formula  symmetry  case  theory  remark  result  measured
nickelbischofite (NiCl2·6H2O)  -  -  r2SCAN+U+rVV10  -  Neel temperature 4.1 K; mean field temperature 6.4 K; Curie Weiss temperature -6.4 K; magnon bandwidth 1.7 meV; fastest magnon speed 1.3 km/s; slowest magnon speed 0.37 km/s  Néel temperature = 5.34 K (heat capacity anomaly), Curie-Weiss temperature = -7 K
ordered CsMg0.5Cd0.5As  P-4m2, #115  -  PBEsol  doubtful  static dielectric constant 14.5  -
reidite (ZrSiO4)  I41/a  +1.5% biaxial strain in the (110) plane  HSE06  -  calculated band gap 5.93 eV  unstrained ZrSiO4 (body-centred tetragonal, I41/amd): band gap = 6.5 eV (approximate experimental value)
rubidium potassium rhodium fluoride (Rb2KRhF6)  Fm-3m, #225  -  r²SCAN  -  elastic constant (C11) 101 GPa; elastic constant (C12) 13.5 GPa; elastic constant (C44) 7.6 GPa  -
C8H8O3  Cc, #9  -  r2SCAN+rVV10 shifted to the HSE06 gap  -  onset of direct absorption at 1 per μm 4.28 eV; calculated onset above band gap 0.07 eV; onset of direct absorption at 10 per μm 4.31 eV; direct absorption at 589 nm 0.00 per μm; efficiency of an ideal solar cell 0.5 μm thick by direct absorption 0.0 %  -
monoclinic Cu2SiS3  -  F_S defect, site 4a at 0.38 0.24 0.62  r2SCAN with HSE06 band edges  -  transition level above valence band (+1/-1) 1.30 eV; transition level below conduction band (+1/-1) 1.15 eV  -
Sc2Ir2Zn  C2/c  -  r²SCAN  -  quadrupole coupling size (Zn) 28.0 MHz; highest NQR line (Zn) 8.34 MHz  -
dysprosium iridium boride (DyIr2B2)  Fddd, #70  -  r²SCAN  -  interband ε2 (0.5 eV) 41; interband ε2 (0.75 eV) 23; interband ε2 (1 eV) 16; interband ε2 (1.25 eV) 12; interband ε2 (1.5 eV) 9.0; interband ε2 (2 eV) 9.8  -
Nd2MgTiO6  P21/c  (010) surface  r2SCAN+rVV10  -  surface energy 1.60 J/m2  -
RhPt12Ga3 intermetallic  P4/mmm, #123  -  r²SCAN  -  states at the Fermi level per eV per atom of its element (Rh 4d) 1.69; states at the Fermi level per eV per atom of its element (Pt 5d) 0.89; states at the Fermi level per eV per atom of its element (Ga 4s) 0.068; states at the Fermi level per eV per atom of its element (Ga 4p) 0.096  -
SrZrRh2  P4/mmm  -  r²SCAN  -  volume 20.3 Å³/atom  -
francium lithium hydride (FrLi2H3)  Cmcm, #63  -  r²SCAN  -  mean Bader charge (Fr) 0.80 e; mean Bader charge (Li) 0.86 e; mean Bader charge (H) -0.84 e  -
UPuRuPd intermetallic  F-43m, #216  -  r²SCAN  -  interband ε2 (3 eV) 23; interband ε2 (5 eV) 15  -
WPd2 intermetallic  Immm, #71  -  r²SCAN  -  wavelength (dip in reflectance) 520 nm; reflectance (dip in reflectance) 54 %  -
Mg3TeSe2  Cc, #9  Li_Mg defect, site 4a at 0.03 0.24 0.5  r2SCAN+rVV10 with HSE06 band edges  further charges may be stable  zero phonon line (electron capture at charge 0) 2.14 eV; relaxation energy (electron capture at charge 0) 0.66 eV; mean phonon energy (electron capture at charge 0) 24 meV; lower bound on the Huang Rhys factor (electron capture at charge 0) 27.2; classical barrier to nonradiative capture (electron capture at charge 0) 0.84 eV; emission peak if radiative (electron capture at charge 0) 1.48 eV  -
HfZrCoCu intermetallic  F-43m, #216  -  r²SCAN  -  states at Fermi level with spin-orbit coupling 0.62 per eV per atom; cohesive energy with spin-orbit coupling 5.25 eV/atom  -
mercury cadmium selenide (HgCd2Se3)  Cc, #9  In_Cd defect, site 4a at 0.5 0.08 0.5  r2SCAN+rVV10 with HSE06 band edges  -  transition level above valence band (+1/0) 0.93 eV; transition level below conduction band (+1/0) 0.01 eV  -
CuAl intermetallic  Pm-3m, #221  +2.4% biaxial strain in the (001) plane  PET-OMat-S (machine-learned potential)  -  volume 13.2 Å³/atom  unstrained CuAl (C2/m): volume = 14.03 Å³/atom (diffraction)
C10H7N3  P-1, #2  -  r2SCAN+rVV10  -  electrons per atom (filled shells, C 2p) 2.6; band centre from the valence band top (filled shells, C 2p) -4.57 eV; electrons per atom (filled shells, H 1s) 0.7; band centre from the valence band top (filled shells, H 1s) -4.94 eV; electrons per atom (filled shells, N 2p) 3.4; band centre from the valence band top (filled shells, N 2p) -3.30 eV  -
Ti7Nb3 intermetallic  C2/m, #12  (110) face, 13.0 Å film  PBEsol  -  surface energy 2.12 J/m2  -
Hf2RuPt5 intermetallic  Pbam, #55  -  r²SCAN  -  mean interband ε2 from 800 to 2500 nm 26  -
sodium magnesium chloride (Na2MgCl4)  Pbam, #55  at 300 K  r²SCAN  -  lattice thermal conductivity within one 100 nm grain (a) 0.93 W/(m K); lattice thermal conductivity within one 100 nm grain (b) 0.88 W/(m K); lattice thermal conductivity within one 100 nm grain (c) 1.9 W/(m K)  -
CeCuOTe  P2_1/m, #11  -  r²SCAN  -  magnetic moment 0.25 μB/atom  -
ordered In0.2Al0.8As0.6P0.4  Imm2, #44  -  PET-OMAD-S (machine-learned potential)  -  volume 22.8 Å³/atom  -
colquiriite-type LiCaGaF6 (10-10)  -  -  HSE06, as a correction to r2SCAN+rVV10  about 0.5 eV more on a face of like energy  surface ionisation energy by HSE06 10.92 eV; surface electron affinity by HSE06 at the most stable face 1.70 eV  -
rutile tin dioxide  P4_2/mnm, #136  Nb_Sn defect  HSE06  shallow levels aren't counted  only stable charge 1 e  -
UCl2F2  C2/m, #12  -  r2SCAN+rVV10  -  electron mass (along b) 16 m_e; electron mass (at 5° from a) 24 m_e  -
MgHf2In3 intermetallic  Cmmm, #65  -  r²SCAN  -  states at the Fermi level per eV per atom of its element (Hf 5d) 0.64; states at the Fermi level per eV per atom of its element (In 5s) 0.018; states at the Fermi level per eV per atom of its element (In 5p) 0.17  -
Li5La5Si4N12  P-4b2, #117  Al_Si defect  r2SCAN with HSE06 band edges  further charges may be stable  unpaired electrons (charge 0) 1; unpaired electrons (charge -1) 0.00  -
nickel disilicide  Cmce, #64  -  r²SCAN  -  field gradient Vzz (Ni) -0.73 ×10²¹ V/m²; field gradient's asymmetry (Ni) 0.26; quadrupole coupling size (Ni) 2.87 MHz; highest NQR line (Ni) 1.45 MHz  -
sodium copper oxide (NaCuO)  I4/mmm, #139  -  r2SCAN shifted to the HSE06 gap  -  onset of direct absorption at 1 per μm 2.82 eV; calculated onset above band gap 0.13 eV; onset of direct absorption at 10 per μm 4.01 eV; direct absorption at 589 nm 0.00 per μm; efficiency of an ideal solar cell 0.5 μm thick by direct absorption 6.4 %  -
CsDy(SeO4)2  P-3, #147  -  HSE06  4f levels left out  calculated least direct gap 6.24 eV  -